Formula, Symmetry, Case, Theory, Result, measured
CuBr2Cl5, P21/m, -, r2SCAN+rVV10, magnetic moment 0.00 μB/atom, -
rock-salt titanium nitride, -, -, MEAM (force field), mean atomic volume 9.5 A^3/atom, volume 9.49 Å³/atom (diffraction)
silver manganese fluoride (AgMnF4), #2, -, r2SCAN+U+rVV10, mean atomic volume 12.4 A^3/atom, -
Zn3Al2Sb2Te3, #1, -, r2SCAN+rVV10, ρ_calc 5.08 g/cc; signed distance to the hull of all other phases (positive above) 46 meV per atom; cohesive energy (E_coh) 2.93 eV atom⁻¹, -
half-Heusler titanium nickel tin, -, -, PW91, lowest zone-center optical phonon frequency (negative if imaginary) 215.7 cm-1, -
MgAl2ZrO6, P4/mmm, -, GGA-PBEsol, lowest zone-center optical phonon frequency (negative if imaginary) -238.3 cm-1, -
Cs2NiGeBr6, #187, -, r²SCAN, ρ_calc 4.35 g/cc; signed distance to the hull of all other phases (positive above) 22 meV per atom; cohesive energy (E_coh) 3.03 eV atom⁻¹, -
GeSb2Se2Te2, #160, "atomically thin sheet, 2 layers", DFT-LDA, cleavage energy 0.36 J/m^2, -
lutetium thorium boride (LuThB4), #191, -, GGA-PBEsol, heat of formation -0.62 eV atom⁻¹, -
RbLuOF2, #123, -, r2SCAN+rVV10, heat of formation -3.56 eV atom⁻¹, -
PtIn2 intermetallic, #225, -, PET-OMAD-S (machine-learned potential), Voigt–Reuss–Hill shear modulus 26.67 GPa; polycrystalline Young's modulus (Hill) 73.40 GPa; elastic stiffness coefficient c11 131.5 GPa; elastic stiffness coefficient c12 82.11 GPa; elastic stiffness coefficient c44 28.09 GPa; VRH Poisson's ratio 0.376, -
rock-salt cesium fluoride, #225, -1% biaxial strain in the (001) plane, GGA-PBEsol, hole eff. mass (directional harmonic avg.) 1.722 m₀; E(ε) − E(0) 1.322 meV per atom; mean in-plane normal stress in the tension-positive convention -0.612 GPa, -
titanium mercury carbide (Ti2HgC2), #99, -, DFT-LDA, mean atomic volume 15.8 A^3/atom, -
rock-salt zinc oxide, #225, -, r2SCAN+U, magnetic moment 0.00 μB/atom, "ZnO (P63mc): saturation moment per atom 0.0045 μB (298 K, defect-induced magnetism, 480 nm thick film, maximum versus thickness; bulk is diamagnetic, SQUID magnetometry)"
USc2Zr2Pt5 intermetallic, #63, -, r²SCAN, heat of formation -1.15 eV atom⁻¹, -
K2AgSbCl6, #14, hydrogen in an interstitial position, "r2SCAN+rVV10, against HSE06's band edges", donor ionisation energy (E_C − E_D) 1.57 eV; acceptor transition level relative to the valence band maximum 1.18 eV; depth of the deepest CTL from the closest band edge 1.18 eV, -
CsCl-type rhodium aluminide, -, at 1.5 GPa, PET-OMAD-S (machine-learned potential), v_L (polycrystal) 6.334 km/s; shear sound speed (polycrystalline) 3.504 km/s; θ_D^el 494.4 K, -
rock-salt calcium sulfide, -, -, DFT-LDA, K_0 68 GPa, bulk modulus 64 GPa (high-pressure equation of state)
ordered Si0.5Ge2.5N4, #6, "neutral germanium vacancy (site 2 of 5), 28-atom cell", r²SCAN, theoretical largest energy gap near the Fermi level 1.533 eV; theoretical ε(lowest unoccupied) − ε(highest occupied) 0.000 eV, -
ordered Cs0.2Rb0.8F, #83, -, G0W0 with spin-orbit coupling, theoretical energy band gap 10.28 eV, -
P2O2Cl2F2, #11, -, r2SCAN+D4, ρ_calc 2.17 g/cc; signed distance to the hull of all other phases (positive above) 39 meV per atom, -
sodium manganese gold oxide (Na3Mn2AuO6), #12, -, r2SCAN+U+rVV10, heat of formation -1.65 eV atom⁻¹, -
lutetium actinium chloride (LuAcCl6), #5, -, r2SCAN+rVV10, theoretical energy band gap 5.33 eV, -
BaAlGeH, #156, -, DFT-LDA, heat of formation -0.62 eV atom⁻¹, -